compound, space group, case, method, remark, result, expt.
MoO3, Cc, -, DFT-PBEsol, -, theoretical minimum vertical band gap 2.037 eV, "MoO3 (orthorhombic alpha-MoO3, Pnma): smallest direct gap = 3.2 eV (nanostructure, diffuse reflectance spectroscopy)"
Co2KAs2, I4/mmm, -, DFT (r2SCAN), -, Fermi-level DOS projected onto Co 3d orbitals (per eV per Co atom) 0.51; Fermi-level DOS projected onto As 4s orbitals (per eV per As atom) 0.006; Fermi-level DOS projected onto As 4p orbitals (per eV per As atom) 0.31, -
WVNbTi, F-43m, (001) plane strained biaxially by +0.75%, vdW-DF3-opt2, -, density of states within about 0.2 eV of the Fermi energy 1.669 states/eV per atom; mean magnitude of the group velocity on the Fermi surface 3.823 10⁵ m/s; energy relative to the unstrained structure 1.261 meV atom⁻¹; mean in-plane stress σ_∥ (positive = tensile) 1.772 GPa, -
single-layer WSe2 channel with an a-SiZrO4 dielectric, -, -, dielectric-dependent PBE0, a learned potential made the glass; this method failed its lab check, theoretical dielectric film band gap (E_g) 7.309 eV, -
PuZn3P3, Cmcm, -, DFT (r2SCAN), -, hull distance 0.0 meV atom⁻¹; cohesive energy (E_coh) 3.22 eV/atom; density 6.48 g/cc; E_form (SOC) -0.669 eV/atom, -
Zn3TeS2, Cc, -, DFT (r2SCAN), signs depend on the cell's orientation, r23 Pockels coefficient -1.25 pm/V; r13 Pockels coefficient -1.20 pm/V; r31 Pockels coefficient 0.05 pm/V; r53 Pockels coefficient 0.01 pm/V, -
CFN, Imm2, at 1 GPa, rSCAN, -, harmonic average of the effective mass of holes over crystal directions 3.066 m_0, -
RbVO3, Pbcm, -, r²SCAN+rVV10, -, volume per atom 16.6 Å3/atom, volume = 17.18 Å³/atom (diffraction)
MoRb2O2F4, Ama2, -, hybrid DFT (HSE06), -, theoretical band gap 5.12 eV, -
γ-WO3, -, -3% [100] uniaxial strain, DFT (r2SCAN), -, frequency of the lowest Γ-point optical mode (negative values denote imaginary frequencies) 38.19 cm⁻¹, -
PbGeAs4Te8, Cm, -, rev-vdW-DF2, -, "E_mix (ref. GeAs2Te4 and PbAs2Te4, both R3m) 3.034 meV atom⁻¹", -
Ga3AuPd4Ba2, P-4m2, -, DFT (r2SCAN), -, modulus of elasticity in shear 16.8 GPa; elastic modulus 47.2 GPa; Poisson coefficient 0.40; density 8.53 g/cc; bulk modulus −V(∂P/∂V) 79.4 GPa; universal anisotropic index 0.60, -
CrAg3O4F, P-43m, conduction electrons, r²SCAN + SOC, "The undoped crystal's own electrons and holes change the coefficient by 10 μV/K or more up to 10¹⁸ per cm³ at 900 K, and the second set's often at heavier doping and lower temperature too. Those values hang on the gap, and on giving electrons and holes the same relaxation time. r2SCAN usually makes a gap too narrow. HSE06 gives these bands a gap of 2.45 eV", peak τ-scaled power factor σS²/τ at 300 K 13 ×10¹⁰ W/(m K² s); peak τ-scaled power factor σS²/τ at 600 K 32 ×10¹⁰ W/(m K² s); peak τ-scaled power factor σS²/τ at 900 K 42 ×10¹⁰ W/(m K² s), -
wolframite-type TaScO4, -, +1% [100] uniaxial strain, DFT-PBEsol, -, volume per atom 11.6 Å3/atom, -
SnNiPd, P4_2/mmc, -, DFT-PBEsol, -, K_0 139 GPa, -
Ti/BeTe(110) interface, -, -, DFT (r2SCAN), -, interfacial energy per unit area (γ_int) 0.12 J m-2, -